* Be2AuAlO4 (P-3m1, no. 164), temperature: 300: Boltzmann equation in the hybrid HSE06 mean lattice thermal conductivity at 300 K by the Boltzmann equation in HSE06 52.63 W/(m K), lattice thermal conductivity in HSE06 at 300 K in the worst direction 19.74 W/(m K), ratio of the lattice thermal conductivity in HSE06 at 300 K in the best direction to that in the worst 3.5, mean width of the phonons, as a share of their frequency, in HSE06 at 300 K 0.6 %, share of the lattice thermal conductivity that is tunnelling between modes at 300 K by the Boltzmann equation in HSE06 1.00 %
* 2H-tungsten diselenide, temperature: 300: Boltzmann equation in the hybrid HSE06+D3 (remark: relaxed again to a volume 8% smaller than its try's) mean lattice thermal conductivity at 300 K by the Boltzmann equation in HSE06 44.36 W/(m K), lattice thermal conductivity in its worst direction at 300 K by the Boltzmann equation in HSE06 6.66 W/(m K), ratio of the best direction's lattice thermal conductivity to the worst's at 300 K by the Boltzmann equation in HSE06 9.49, mean width of the phonons, as a share of their frequency, at 300 K by the Boltzmann equation in HSE06 0.20 %, share of the lattice thermal conductivity that is tunnelling between modes at 300 K by the Boltzmann equation in HSE06 0.00 % [measured: thermal conductivity = 40 W/(m K) (in the basal plane, 295 K, time-domain thermoreflectance)]
* 2H-copper scandium oxide, temperature: 300: Boltzmann equation in the hybrid HSE06 mean lattice thermal conductivity at 300 K by the Boltzmann equation in HSE06 32.45 W/(m K), lattice thermal conductivity in HSE06 at 300 K in the worst direction 24.0 W/(m K), ratio of the best direction's lattice thermal conductivity to the worst's at 300 K by the Boltzmann equation in HSE06 2.06, mean width of the phonons, as a share of their frequency, at 300 K by the Boltzmann equation in HSE06 1.13 %, share of the lattice thermal conductivity that is tunnelling between modes at 300 K by the Boltzmann equation in HSE06 0.67 %
* CaCo2O4 (Pnma, no. 62), temperature: 300: Boltzmann equation in the hybrid HSE06 mean lattice thermal conductivity at 300 K by the Boltzmann equation in HSE06 29.86 W/(m K), lattice thermal conductivity in HSE06 at 300 K in the worst direction 18.3 W/(m K), ratio of the best direction's lattice thermal conductivity to the worst's at 300 K by the Boltzmann equation in HSE06 2.84, mean width of the phonons, as a share of their frequency, at 300 K by the Boltzmann equation in HSE06 0.56 %, share of the lattice thermal conductivity that is tunnelling between modes at 300 K by the Boltzmann equation in HSE06 1.66 %